Computed values

Within mTASK, half-Heusler DyNiSb (geometry optimized with r2SCAN) (remark: 4f levels left out) is found to have a theoretical energy gap of 0.59 eV. Measurements on it find a band gap of 0.13 eV (quoted experiment). the calcium magnesium tantalum oxide Ca2MgTaO6 (#14) was studied in r2SCAN meta-GGA, where its modulus of rigidity (G) equals 63.2 GPa, its elastic modulus (E) equals 164 GPa, its Poisson's coefficient ν equals 0.30, its ρ equals 5.30 g/cm3, its bulk modulus (K) equals 137 GPa and its universal anisotropy equals 0.10. Within r2SCAN meta-GGA, CdZnTe2(110) covered by C49-TiSi2 is found to have an interfacial energy σ of 0.91 J m-2. Within r²SCAN + SOC, holes in Ag3 S2 Se2 V1 (#35) (remark: The undoped crystal's own electrons and holes change the coefficient by 10 μV/K or more up to 10¹⁸ per cm³ at 600 K and up to 10¹⁹ at 900 K, and the second set's often at heavier doping and lower temperature too. Those values hang on the gap, and on giving electrons and holes the same relaxation time. r2SCAN usually makes a gap too narrow. HSE06 gives these bands a gap of 1.57 eV) is found to have a Seebeck coefficient (1e+18 cm⁻³ doping, 300 K) of 527 μV/K, a Seebeck coefficient (1e+19 cm⁻³ doping, 300 K) of 336 μV/K, a Seebeck coefficient (1e+20 cm⁻³ doping, 300 K) of 179 μV/K and a Seebeck coefficient (1e+21 cm⁻³ doping, 300 K) of 67 μV/K. Si on Sb's site in AgCu2SbS4 (I-42m) (in the growth that favours it most) was studied in r²SCAN with HSE06 band edges (remark: further charges may be stable), where its formation energy ΔE_f with the Fermi level at the center of the bandgap equals 0.24 eV. Within r2SCAN meta-GGA, MnRh14Ir (P4/mmm) is found to have an electronic density of states N(E_F) with SO coupling of 1.08 per eV per atom and a cohesive energy including spin-orbit coupling of 5.27 eV/atom. Within DFT (PBEsol), LuCuO3 (R-3c) is found to have a cell volume per atom of 10.3 Å3/atom. Within HSE06 hybrid DFT, the rubidium yttrium zirconium selenide Rb2Y2ZrSe6 (#12) is found to have a theoretical energy gap of 2.23 eV. Within r²SCAN+rVV10, Al1 Hf1 In1 Mg1 O6 (#146) is found to have an effective mass of electrons of 0.41 mₑ. YNi2In2 (P4/nmm) was studied in r2SCAN meta-GGA, where its In 5p PDOS per atom integrated over occupied states equals 2.4 and its centre of gravity of the occupied In 5p states with respect to the Fermi energy equals -2.76 eV. Within r2SCAN meta-GGA, La2RhZn (P2/m) is found to have an electronic density of states at the Fermi level N(E_F) of 0.65 per eV per atom. a-(Al2O3)0.212(HfO2)0.4(TiO2)0.388 was studied in r²SCAN with HSE06's shift (remark: a learned potential made the glass), where its theoretical E_Tauc equals 4.236 eV and its optical constant n at 633 nm equals 2.060.